* Y₂ScInN (P4/mmm, No. 123): DFT (PBEsol) (remark: without LO-TO splitting) top zone-centre optical mode 442 1/cm
* Ca₂NbMoO₆ (C2/m, No. 12): HSE06 hybrid DFT ion-clamped dielectric constant 5.53, index of refraction 2.35, double refraction 0.077, below-bandgap Fresnel reflectance 0.163, electronic polarizability volume 17.8 Å³ per formula unit
* C₁₄H₂₂O₂ (P2₁, No. 4): r2SCAN+rVV10 shifted to the HSE06 gap direct absorption edge (α = 1 μm⁻¹) 6.36 eV, calculated excess of the optical onset over the energy gap 0.86 eV, direct absorption edge (α = 10 μm⁻¹) 7.42 eV, direct absorption coefficient at 589 nm 0.00 per μm, maximum theoretical PV efficiency for a 0.5-micrometer-thick absorber (direct absorption only) 0.0 %
* Li₃DySb₂ (P-3m1, No. 164), V_Sb center: r2SCAN with HSE06 band edges (remark: further charges may be stable; 4f levels left out) trap level E_t − E_v (+/0) 0.12 eV, trap depth E_c − E_t (+/0) 0.01 eV
* ZrCr₂Al₄ (I4/mmm, No. 139): r2SCAN meta-GGA volume per atom 15.9 Å³ per atom
* CsSbF₄ (C2, No. 5): HSE06 hybrid DFT cell parameter a 8.208 Å, cell parameter along the b axis 5.112 Å, lattice parameter c 6.989 Å, ρ 3.938 g/cc, average nearest-neighbor distance ⟨d_NN⟩ 2.164 Å, lattice parameter β (conventional cell) 108.0 deg
* alpha-quartz SiO2 (P3221), Zr on Si's site: PBE0 trap level E_t − E_v (0/−) 7.90 eV
* Y₅Mg₄Ga (P4/mmm, No. 123): r2SCAN meta-GGA yttrium 4d occupation number per atom 2.4, band center ε_4d − E_F of occupied Y states -1.21 eV, gallium 4s occupation number per atom 1.2, band center ε_4s − E_F of occupied Ga states -6.29 eV, gallium 4p occupation number per atom 2.5, band center ε_4p − E_F of occupied Ga states -1.86 eV
* SnSbSe4 (P2/m): r2SCAN+rVV10 volume per atom 26.6 Å³ per atom
* Mn₅In₃O₁₂ (P1, No. 1): r2SCAN+U single-crystal elastic constant C11 309 GPa, single-crystal elastic constant C12 151 GPa, single-crystal elastic constant C13 124 GPa, single-crystal elastic constant C22 360 GPa, single-crystal elastic constant C23 117 GPa, single-crystal elastic constant C33 198 GPa
* LiFePO₄ (Pnma, No. 62): B3LYP (remark: in its own antiferromagnetic order) magnetization M 0.00 μB per atom; vs observed: saturation moment per atom 0.6286 μB (orthorhombic olivine, single crystal, in a saturating field, 5 K, pulsed-field magnetization)
* Fe₄AlGe (C2/m, No. 12): r2SCAN meta-GGA ω_p 5.51 eV, rms electron group velocity at E_F 5.84 ×10⁵ m/s, interconnect figure of merit ρλ 10.7 ×10⁻¹⁶ Ω m², lowest free-carrier plasma energy 4.90 eV, largest principal plasma frequency 6.11 eV, ρλ product along the best axis 9.00 ×10⁻¹⁶ Ω m²
* Rb3Ag2PdF9 (P-3m1): r2SCAN meta-GGA P(E_F) 100 %
* Mn₂RhZn (F-43m, No. 216): r2SCAN meta-GGA average atomic basin volume of manganese from Bader analysis 12.0 Å^3, average atomic basin volume of rhodium from Bader analysis 18.9 Å^3, average atomic basin volume of zinc from Bader analysis 12.6 Å^3
* double perovskite Ba₂NiOsO₆: r2SCAN meta-GGA calculated E_g (with SOC) 0.00 eV
* CuGaSnS4 (I-4): r2SCAN meta-GGA single-crystal elastic constant C11 64.1 GPa, single-crystal elastic constant C12 30.1 GPa, single-crystal elastic constant C13 36.9 GPa, single-crystal elastic constant C33 70.9 GPa, single-crystal elastic constant C44 36.7 GPa, single-crystal elastic constant C66 34.3 GPa
* S (C2/c), at 1.5 GPa: rev-vdW-DF2 volume per atom 22.2 Å³ per atom; vs observed: S (C2/c) at ambient pressure: volume 24.55 Å³/atom (163 K, diffraction)
* GaAlInB₂N₅ (Cm, No. 8), -2.4% equibiaxial strain in (001), other strain components zero: HSE06 hybrid DFT calculated lowest direct bandgap 3.423 eV
* orthorhombic LaYO₃ (Pnma, No. 62), +2.4% equibiaxial strain in (001), other strain components zero: r2SCAN meta-GGA lowest optical phonon frequency at Γ (imaginary shown as negative) 62.37 1/cm, orientationally averaged electronic relative permittivity ε_r,∞ 4.215, long-wavelength refractive index n_∞ averaged over polarisation directions 2.053
* Sc₃ZnAl₃Si₂ (P-62m, No. 189), Au_Zn center, dopant: Au, 25%: TASK density of states N(E) averaged over approximately E_F ± 0.4 eV 0.423 states/eV per atom
* Ag₃ZnGaAl (P2₁/m, No. 11): r2SCAN meta-GGA R(450 nm) 75 %, R(550 nm) 79 %, R(633 nm) 81 %, R(650 nm) 81 %
* ScSiTe3 (P-31m): DFT-LDA enthalpy of formation -0.65 eV/atom
* BaGaNbO₅ (C2/c, No. 15), electron transport: r2SCAN + spin-orbit coupling largest ratio of power factor to scattering time at 300 K 13 ×10¹⁰ W/(m K² s), largest ratio of power factor to scattering time at 600 K 30 ×10¹⁰ W/(m K² s), largest ratio of power factor to scattering time at 900 K 46 ×10¹⁰ W/(m K² s)
* Ti₂MoRu (P4/mmm, No. 123): r2SCAN meta-GGA volume-normalized absorption cross section of a small nanosphere in water (400–700 nm) 10 μm²/μm³, volume-normalized absorption cross section of a small nanosphere in water (700–1350 nm) 5.1 μm²/μm³
* ZrSnS2 (R-3m): HSE06 hybrid DFT calculated E_g (with SOC) 0.00 eV
* wurtz-stannite Ag₂ZnSiS₄: r2SCAN meta-GGA a-axis hole effective mass 0.53 mₑ, b-axis hole effective mass 2.3 mₑ, effective hole mass along the crystallographic c axis 3.1 mₑ
* Ti₄O₅(101)/Ag₃AsS₄(010) interface: r2SCAN+rVV10 shortest interatomic distance across the interface 2.28 Å, interface dipole Δ -2.45 eV
* P-3m1 Ba3MgNb2O9(11-20) on F-43m InP(110): r2SCAN+rVV10 work of separation per unit area 0.97 J/m2, shortest interatomic distance across the interface 2.18 Å, interface dipole Δ -1.31 eV
* Y2SnF8 (C2/m): HSE06 hybrid DFT calculated energy band gap 5.15 eV
* Fr₃AuS₂ (R-3c, No. 167): r2SCAN+rVV10 E_hull 0.0 meV per atom, ρ 6.25 g/cc, formation energy E_f calculated with spin–orbit coupling (SOC) -1.066 eV/atom
* TiSn4O10 (P-1), electrons: r2SCAN + spin-orbit coupling thermopower S with 1e+18 carriers/cm³ at 900 K -725 uV/K, thermopower S with 1e+19 carriers/cm³ at 900 K -527 uV/K, thermopower S with 1e+20 carriers/cm³ at 900 K -329 uV/K, thermopower S with 1e+21 carriers/cm³ at 900 K -136 uV/K
* ScTi₂Zn₃ (P4/mmm, No. 123): r2SCAN meta-GGA ε″ (interband, 0.5 eV) 28, ε″ (interband, 0.75 eV) 27, ε″ (interband, 1 eV) 30, ε″ (interband, 1.25 eV) 28, ε″ (interband, 1.5 eV) 27, ε″ (interband, 2 eV) 20